First-principles data

Q: What does r2SCAN+rVV10 give for C$_{12}$H$_{12}$Br$_4$N$_2$O$_4$ (space group C2/c, no. 15)?
A: The ΔE$_{hull}$ is 307 meV per atom, the energy of cohesion is 4.57 eV/atom and the density ρ is 2.46 g/cc.

Task: estimate the r2SCAN+rVV10 result for BiPm$_2$Cs$_3$S$_6$ (space group C2/m, no. 12) (remark: 4f levels left out).
Answer: ΔE$_{hull}$ 0.0 meV per atom, density ρ 4.98 g/cc and formation energy per atom including spin-orbit coupling -1.718 eV/atom

Q: What does r2SCAN+U give for NbCoAcO$_6$ (space group C2, no. 5)?
A: The ΔE$_{hull}$ is 99 meV per atom, the density ρ is 6.47 g/cc and the formation energy per atom including spin-orbit coupling is -2.588 eV/atom.

Q: What does DFT (r2SCAN) give for OsInBa$_2$O$_6$ (space group Fm-3m, no. 225)?
A: The ΔE$_{hull}$ is 0.0 meV per atom, the energy of cohesion is 5.39 eV/atom, the density ρ is 8.03 g/cc and the formation energy per atom including spin-orbit coupling is -2.228 eV/atom.

Q: What does r2SCAN+U give for NpU$_2$Ba$_3$O$_9$ (space group P-3m1, no. 164)?
A: The ΔE$_{hull}$ is 49 meV per atom and the density ρ is 7.92 g/cc.

Task: estimate the DFT (r2SCAN) result for KCO (space group I4/mmm, no. 139).
Answer: ΔE$_{hull}$ 357 meV per atom, energy of cohesion 4.70 eV/atom and density ρ 2.30 g/cc

Task: estimate the r2SCAN+U result for FeAgTl$_2$F$_6$ (space group R-3, no. 148).
Answer: ΔE$_{hull}$ 0.0 meV per atom, density ρ 7.06 g/cc and formation energy per atom including spin-orbit coupling -2.078 eV/atom

Q: What does DFT (r2SCAN) give for GdI$_3$O$_9$ (space group P2$_1$/c, no. 14)?
A: The ΔE$_{hull}$ is 0.0 meV per atom, the energy of cohesion is 3.61 eV/atom, the density ρ is 5.68 g/cc and the formation energy per atom including spin-orbit coupling is -1.025 eV/atom.
Experiment gives it a density of 5.7 g/cm³ (single crystal). Experiment gives GdI3O9 (phase not stated) a formation enthalpy of -1.09 eV/atom (298 K).

Task: estimate the r2SCAN+rVV10 result for MgYKS$_3$ (space group P2$_1$/m, no. 11).
Answer: ΔE$_{hull}$ 110 meV per atom, energy of cohesion 4.64 eV/atom and density ρ 2.59 g/cc

Q: What does r2SCAN+rVV10 give for C12H15IO6 (space group P21)?
A: The ΔE$_{hull}$ is 236 meV per atom, the energy of cohesion is 4.66 eV/atom, the density ρ is 2.09 g/cc and the formation energy per atom including spin-orbit coupling is -0.364 eV/atom.

Task: estimate the r2SCAN+rVV10 result for BiBa$_2$At (space group R-3m, no. 166).
Answer: ΔE$_{hull}$ 0.0 meV per atom, density ρ 6.06 g/cc and formation energy per atom including spin-orbit coupling -1.426 eV/atom

Task: estimate the r2SCAN+rVV10 result for BeSb$_2$F$_{12}$ (space group P1, no. 1).
Answer: ΔE$_{hull}$ 0.0 meV per atom, energy of cohesion 4.00 eV/atom, density ρ 4.26 g/cc and formation energy per atom including spin-orbit coupling -2.657 eV/atom

Task: estimate the r2SCAN+rVV10 result for TiBeCs$_2$Te$_4$ (space group Fddd, no. 70).
Answer: ΔE$_{hull}$ 0.0 meV per atom, energy of cohesion 3.53 eV/atom, density ρ 4.49 g/cc and formation energy per atom including spin-orbit coupling -0.978 eV/atom

Q: What does DFT (r2SCAN) give for Cu$_3$O$_6$P (space group Cmc2$_1$, no. 36)?
A: The ΔE$_{hull}$ is 72 meV per atom, the energy of cohesion is 4.46 eV/atom and the density ρ is 4.58 g/cc.

Q: What does r2SCAN+rVV10 give for Cd$_3$CuCl$_8$ (space group C2/m, no. 12)?
A: The ΔE$_{hull}$ is 30 meV per atom, the energy of cohesion is 2.79 eV/atom and the density ρ is 4.00 g/cc.

Task: estimate the r2SCAN+rVV10 result for CsGeTaSe$_5$ (space group P-1, no. 2).
Answer: ΔE$_{hull}$ 0.0 meV per atom, energy of cohesion 4.19 eV/atom, density ρ 5.61 g/cc and formation energy per atom including spin-orbit coupling -0.857 eV/atom

Q: What does DFT (r2SCAN) give for Pu$_2$CaK$_3$O$_9$ (space group P-3m1, no. 164)?
A: The ΔE$_{hull}$ is 24 meV per atom, the energy of cohesion is 4.99 eV/atom, the density ρ is 5.67 g/cc and the formation energy per atom including spin-orbit coupling is -2.622 eV/atom.

Task: estimate the r2SCAN+rVV10 result for CeSb (space group P4/mmm, no. 123).
Answer: ΔE$_{hull}$ 267 meV per atom, energy of cohesion 4.67 eV/atom, density ρ 7.56 g/cc and formation energy per atom including spin-orbit coupling -1.096 eV/atom
In experiments on CeSb (Fm-3m), the formation enthalpy is -253 kJ/mol (powder, 300 K, calorimetry).

Task: estimate the r2SCAN+rVV10 result for In2Te5 (space group C2/m).
Answer: ΔE$_{hull}$ 0.0 meV per atom, energy of cohesion 2.85 eV/atom, density ρ 5.94 g/cc and formation energy per atom including spin-orbit coupling -0.301 eV/atom
In the lab, In2Te5 (phase not stated) shows a formation enthalpy of -191.7 kJ/mol.

Q: What does r2SCAN+U+rVV10 give for MnAgRbBr$_6$ (space group P312, no. 149)?
A: The ΔE$_{hull}$ is 109 meV per atom and the density ρ is 3.98 g/cc.

Task: estimate the r2SCAN+U+rVV10 result for C$_4$H$_6$Mn$_2$O$_6$ (space group P2$_1$/c, no. 14).
Answer: ΔE$_{hull}$ 76 meV per atom and density ρ 2.53 g/cc

Task: estimate the r2SCAN+rVV10 result for C$_{12}$H$_{16}$S$_2$ (space group Pc, no. 7).
Answer: ΔE$_{hull}$ 213 meV per atom, energy of cohesion 4.49 eV/atom and density ρ 1.34 g/cc

Q: What does r2SCAN+U give for Ni$_4$Mo$_4$O$_{19}$ (space group P1, no. 1)?
A: The ΔE$_{hull}$ is 79 meV per atom and the density ρ is 3.76 g/cc.

Task: estimate the r2SCAN+rVV10 result for Ga$_2$ZnTe$_4$ (space group P-42m, no. 111).
Answer: ΔE$_{hull}$ 7 meV per atom, energy of cohesion 2.98 eV/atom, density ρ 5.67 g/cc and formation energy per atom including spin-orbit coupling -0.431 eV/atom
Experimentally, Ga2ZnTe4 (defect chalcopyrite (uncertain)) has a density of 5.67 g/cm³.

Task: estimate the DFT (r2SCAN) result for SmScGe2O7 (space group C2) (remark: 4f levels left out).
Answer: ΔE$_{hull}$ 3 meV per atom and density ρ 5.12 g/cc

Task: estimate the DFT (r2SCAN) result for SnCaGeO$_5$ (space group C2/c, no. 15).
Answer: ΔE$_{hull}$ 0.0 meV per atom, energy of cohesion 5.23 eV/atom, density ρ 5.03 g/cc and formation energy per atom including spin-orbit coupling -2.298 eV/atom

Q: What does r2SCAN+rVV10 give for Pb$_4$O$_8$SH$_2$ (space group P-1, no. 2)?
A: The ΔE$_{hull}$ is 0.0 meV per atom, the energy of cohesion is 4.26 eV/atom, the density ρ is 7.23 g/cc and the formation energy per atom including spin-orbit coupling is -1.327 eV/atom.
Measurements on Pb4O8SH2 (P-1) find a density of 6.9 g/cm³ (powder, given as specific gravity).

Task: estimate the DFT (r2SCAN) result for NpNaO$_3$ (space group Cc, no. 9).
Answer: ΔE$_{hull}$ 51 meV per atom, energy of cohesion 5.72 eV/atom, density ρ 7.15 g/cc and formation energy per atom including spin-orbit coupling -2.961 eV/atom

Q: What does DFT (r2SCAN) give for CrBaCsH$_6$ (space group P3m1, no. 156)?
A: The ΔE$_{hull}$ is 33 meV per atom, the energy of cohesion is 2.60 eV/atom and the density ρ is 3.77 g/cc.

Q: What does DFT (r2SCAN) give for Na4SrF6 (space group R-3c)?
A: The ΔE$_{hull}$ is 225 meV per atom, the energy of cohesion is 4.11 eV/atom and the density ρ is 2.51 g/cc.

Task: estimate the DFT (r2SCAN) result for Ho$_3$NSe$_3$ (space group C2/c, no. 15) (remark: 4f levels left out).
Answer: ΔE$_{hull}$ 0.0 meV per atom and density ρ 7.41 g/cc

Q: What does r2SCAN+rVV10 give for NdBr$_3$ (space group Cmcm, no. 63) (remark: 4f levels left out)?
A: The ΔE$_{hull}$ is 0.0 meV per atom and the density ρ is 5.35 g/cc.
Experiment gives it a density of 5.3 g/cm³ (orthorhombic, 298 K).